an estimate of Ce³⁺'s light (PBEsol ΔSCF and a learned potential's force constants, scaled to measurement) run on CaZn(CO3)2 [P-4n2] finished: estimated photon energy of 5d → 4f emission from trivalent cerium = 3.08 eV